rhombohedral Ba₄PtO₆ (barium platinum oxide) (R3̄c)
functional: r2SCAN
electron density of states mass: 9.0 m_e
effective density of conduction states at 300 K: 6.7e+20 per cm³
distance to the next conduction band: 0.00 eV
hole mass: 1.6 m_e
hole density of states mass: 1.5 m_e
effective density of valence states at 300 K: 4.7e+19 per cm³

BaCa2Zn3 (P4/mmm)
functional: r2SCAN
shear modulus: 18.0 GPa
Young's modulus: 45.3 GPa
Poisson ratio: 0.26
density: 4.22 g/cm³
hydrostatic bulk modulus: 31.3 GPa
universal anisotropy index: 0.48

wurtzite-derived CdGeN₂
functional: r²SCANh, of the electrons alone, at long wavelengths
birefringence: 0.037
refractive index: 2.383

tetragonal intermetallic VCoPt₆ (P4/mmm)
functional: r2SCAN
log moment slope with log volume: 1.20
hydrostatic bulk modulus: 250 GPa

rhombohedral intermetallic Ta₅W₃ (R32)
functional: optB88-vdW
calculated band gap: 0.00 eV

L10 FePd (P4/mmm), all spins aligned parallel
functional: PBEsol
density of states within about 0.4 eV of the Fermi level: 0.743 states/eV per atom
spin polarisation near the Fermi level: -58.43 %
largest spin moment on one atom: 2.875 μB
lab value: FePd (P4/mmm): ordered moment 3.01 μB (for Fe, extrapolated from room temperature to 0 K, by neutron diffraction)

tetragonal intermetallic PtAuSn₄ (P4/mmm)
functional: r²SCAN+SOC
volume: 23.9 Å³ per atom

orthorhombic intermetallic La₆Ag₅Al (Cmmm)
functional: BLYP
density of states within about 0.4 eV of the Fermi level: 1.074 states/eV per atom

tetragonal Mn₂NiGe (manganese nickel germanide) (P4/mmm)
functional: PBEsol+DMFT
largest lasting moment of a d shell in the paramagnet: 3.140 μB
largest instantaneous moment of a d shell: 3.390 μB

monoclinic Sc₃Al₂Ge₄ (scandium aluminum germanide) (C2/m)
functional: r2SCAN
states at the Fermi level per eV per atom of its element (Sc 3d): 0.60
states at the Fermi level per eV per atom of its element (Al 3p): 0.12
states at the Fermi level per eV per atom of its element (Ge 4s): 0.010
states at the Fermi level per eV per atom of its element (Ge 4p): 0.15

Hg3(AsO4)2 (P21/c)
functional: HSE06
calculated band gap: 2.63 eV

Na3NdSc2Te6 (C2/m), Sc on Nd's site, in the growth that favours it most
functional: r²SCAN+rVV10 with HSE06 band edges
formation energy with Fermi level at valence band top (charge 0): -0.08 eV

CrCo14Ni (P4/mmm)
functional: r²SCAN + SOC
spin magnetisation: 1.51 T

La2PtCu3Ga4 (P-4m2)
functional: r2SCAN
shear modulus: 34.8 GPa
Young's modulus: 93.6 GPa
Poisson ratio: 0.34
density: 8.41 g/cm³
hydrostatic bulk modulus: 99.0 GPa
universal anisotropy index: 0.74

cubic intermetallic NbPtNi₄ (F4̄3m)
functional: HSE06
lowest optical phonon at the zone centre (negative if imaginary): 134.4 cm⁻¹

wurtzite AlSb, antimony vacancy defect, at the chemical potential limit most favorable to the defect
functional: r²SCAN+rVV10 with HSE06 band edges
remark: further charges may be stable
formation energy with Fermi level at valence band top (charge +3): 3.37 eV
formation energy with Fermi level at valence band top (charge +2): 3.20 eV
formation energy with Fermi level at valence band top (charge +1): 2.88 eV
formation energy with Fermi level at valence band top (charge 0): 3.47 eV
formation energy with Fermi level at valence band top (charge -1): 4.01 eV
formation energy with Fermi level at valence band top (charge -2): 5.06 eV

monoclinic intermetallic Pd₄Au₃Zn₂ (C2/m)
functional: r2SCAN
bulk modulus: 160 GPa

RhPt3Ge4 (Pm)
functional: r2SCAN
calculated band gap: 0.00 eV

Rh4CoNi5 (C2/m), (100) surface, 6.4 Å film
functional: PBEsol+DMFT
largest lasting moment of a d shell in the paramagnet: 1.195 μB
largest instantaneous moment of a d shell: 1.778 μB
mass enhancement of the quasiparticles: 2.030

triclinic CaVF₆ (calcium vanadium fluoride) (P1̄)
functional: r²SCAN+U
energy above hull: 0.0 meV/atom
density: 2.83 g/cm³

monoclinic intermetallic MgAg₈Ga₂ (C2/m)
functional: r2SCAN
colour CIELAB (L*): 89
colour CIELAB (a*): 0.00
colour CIELAB (b*): 2
colour CIELAB (C*): 2

rhombohedral K₂Cd(SeO₃)₂ (R3̄m), cadmium antisite on the potassium site, at the chemical potential limit most favorable to the defect
functional: r²SCAN with HSE06 band edges
formation energy with Fermi level at valence band top (charge +1): -0.85 eV
formation energy with Fermi level at valence band top (charge 0): 2.29 eV
formation energy with Fermi level at valence band top (charge -1): 5.81 eV
formation energy with Fermi level at valence band top (charge -2): 10.93 eV
formation energy with Fermi level at valence band top (charge -3): 15.69 eV

orthorhombic Nd₂PdO₄ (neodymium palladium oxide) (Cmce)
functional: r2SCAN
density: 7.52 g/cm³
energy above competing phases: 20 meV/atom
lab value: Nd2PdO4 (I4/mmm): density 7.654 g/cm³ (X-ray density, X-ray powder diffraction)

AgMnO3 (Cmmm)
functional: r²SCAN+U
remark: elastically unstable
elastic constant (C11): 278 GPa
elastic constant (C12): 142 GPa
elastic constant (C13): 85.6 GPa
elastic constant (C22): 282 GPa
elastic constant (C23): 95.2 GPa
elastic constant (C33): 293 GPa

monoclinic KNa₄BiO₅ (potassium sodium bismuth oxide) (C2/m)
functional: r²SCAN shifted to the HSE06 gap
calculated onset above band gap: 0.24 eV
onset of direct absorption at 10 per μm: 3.12 eV
direct absorption at 589 nm: 0.00 per μm
efficiency of an ideal solar cell 0.5 μm thick by direct absorption: 10.5 %

monoclinic Ta₂VTe₆ (tantalum vanadium telluride) (C2/m)
functional: r²SCAN+rVV10
states at the Fermi level per eV per atom of its element (Ta 5d): 0.47
states at the Fermi level per eV per atom of its element (V 3d): 0.42
states at the Fermi level per eV per atom of its element (Te 5s): 0.005
states at the Fermi level per eV per atom of its element (Te 5p): 0.15

tetragonal intermetallic Sr₂PdIn₈ (P4/mmm)
functional: r2SCAN
remark: metallic, and in good metals electrons carry most of the heat
bulk over shear modulus: 1.71
longitudinal sound speed: 3.44 km/s
transverse sound speed: 1.97 km/s
mean sound speed: 2.19 km/s
Debye temperature: 220 K
minimum lattice thermal conductivity: 0.47 W/(m K)

Ti2Si (P4/nmm)
functional: PBEsol
resistivity at 300 K: 43.5 μΩ cm

trigonal Zr₅Te₆ (zirconium telluride) (P3̄m1), absolute temperature 600 K
functional: r²SCAN+rVV10
median free path (heat carriers): 8.1 nm
median speed (heat carriers): 2.1 km/s
median lifetime (heat carriers): 3.2 ps

trigonal MgZn₅S₂Te₄ (P3m1)
functional: MACE-MPA-0 (machine-learned potential)
shear modulus (Hill average): 18.18 GPa
Young's modulus (Hill average): 47.94 GPa
elastic constant C11: 69.96 GPa
elastic constant C12: 31.64 GPa
elastic constant C13: 25.44 GPa
elastic constant C33: 92.56 GPa

MgAl6O10 (Cm)
functional: r2SCAN
shear modulus: 112 GPa
Young's modulus: 286 GPa
Poisson ratio: 0.27
density: 3.63 g/cm³
hydrostatic bulk modulus: 207 GPa
universal anisotropy index: 0.97

NbGaSi (Cmcm), (151) surface
functional: the study of adsorption in HSE06 (starting from r²SCAN's structures)
adsorption energy of O by HSE06: -0.811 eV